At the r2SCAN level, rock salt scandium phosphide shows a resistivity at 300 K of 15.6 μΩ cm.
At the G0W0 from r2SCAN level, Ba3OsON4 (I4/mcm) (start: r²SCAN) shows a least direct gap by G0W0 from r2SCAN of 2.61 eV and an excess of the least direct gap over the band gap by G0W0 from r2SCAN of 0.01 eV.
At the r2SCAN level, Sc2Zr12Ni10Cu41 (P-6) shows a shear modulus of 53 GPa and a Young's modulus of 142 GPa.
At the PBEsol level, PtAl3 (R-3m) shows a density of states within about 0.2 eV of the Fermi level of 0.328 states/eV per atom and a mean Fermi velocity of 6.182 10⁵ m/s.
According to r2SCAN, Na4Ni3TeO8 (R-3m) has a formation energy of -1.47 eV/atom.
At the PBEsol level, MgZnSSe (Pmm2) (+1.6% biaxial strain in the (010) plane) shows a Poisson's ratio (Hill average) of 0.328, a longitudinal speed of sound in a polycrystal of 4.854 km/s, a transverse speed of sound in a polycrystal of 2.455 km/s and an elastic Debye temperature of 288.9 K.
According to LDA, RhCuAl2 (Fm-3m) has a lowest optical phonon at the zone centre (negative if imaginary) of 137.4 cm⁻¹.
At the r2SCAN level, CoRh2Sn3 (Amm2) shows a volume of 18.6 Å³/atom.
At the r2SCAN+rVV10 level, titanium tribromide (R-3c) shows a density of 4.55 g/cm³, an energy above competing phases of 85 meV/atom and a cohesive energy of 3.70 eV/atom. As measured, TiBr3 (phase not stated) has a density of 4.24 g/cm³ (293 K, pycnometry) and a cohesive energy of 3.41 eV per atom (heats of formation).
According to LDA, Re7Tc2 (R-3m) has a depth of absorption at 30.4 nm by TDDFT of 27.0 nm, a depth of absorption at 58.4 nm by TDDFT of 4.0 nm, a reflectance at 30.4 nm by TDDFT of 0.20 % and a reflectance at 58.4 nm by TDDFT of 49.2 %.
According to r2SCAN, SrMgIn3 (I-4m2) has a density of 5.43 g/cm³, an energy above competing phases of -17 meV/atom, a cohesive energy of 2.58 eV/atom and a states at Fermi level of 0.23 per eV per atom.
According to PBEsol, at 300 K with vibrations, β-zirconium monosilicide (Cmcm) has a volume at 300 K with vibrations by PBEsol of 17.39 Å³ per atom. When it is measured, the volume is 17.49 Å³/atom (diffraction).